ordered Al0.25Ga0.75P (P3m1), +1.8% shear deformation between [0001] and [1-100] by GLLB-SC -> computed energy band gap 2.34 eV
Mg2Y (I41/amd), (001) slab, slab thickness = 6.9 Å by HSE06 hybrid DFT -> computed energy band gap 0.00 eV
RbCuF3 (P4/mbm) by HSE06 hybrid DFT -> computed energy band gap 4.62 eV
Tl4CaTe3 (I4/mcm), start: r²SCAN by GW (G0W0@r2SCAN) -> computed energy band gap 0.74 eV
WPt4Cu3 (I4/mmm) by HSE12s -> computed energy band gap 0.00 eV
SrAl2Cl8 (I41/acd) by HSE06 hybrid DFT -> computed energy band gap 7.08 eV
Co6PtGe4 (P3m1) by HSE06 hybrid DFT -> computed energy band gap 0.00 eV
Dy5Ho3N8 (R-3m) by r2SCAN meta-GGA (remark: 4f levels left out) -> computed energy band gap 0.38 eV
C5H5AgO4 (P21) by HSE06 hybrid DFT -> computed energy band gap 4.81 eV
Ni2MnSnO6 (R3) by HSE06 hybrid DFT -> computed energy band gap 2.38 eV
Ba3Zn5In2O11 (F-43m) by HSE06 hybrid DFT -> computed energy band gap 3.40 eV
NaGe3P3 (Pmc21) by RPBE -> computed energy band gap 1.25 eV; vs expt.: optical gap = 2.06 eV (at an unstated temperature, by diffuse reflectance)
Si2S (Cmcm), at a pressure of 2 GPa by HSE06 hybrid DFT -> computed energy band gap 0.54 eV
In2S3 (C2/m) by HSE06 hybrid DFT -> computed energy band gap 1.80 eV; vs expt.: In2S3 (beta, tetragonal, I41/amd): band gap = 2.0 eV (single crystal, optical absorption)
BaSrPtGa (R3m) by SCAN -> computed energy band gap 0.00 eV
Tl3Sc(PO4)2 (P-3m1) by HSE06 hybrid DFT -> computed energy band gap 4.62 eV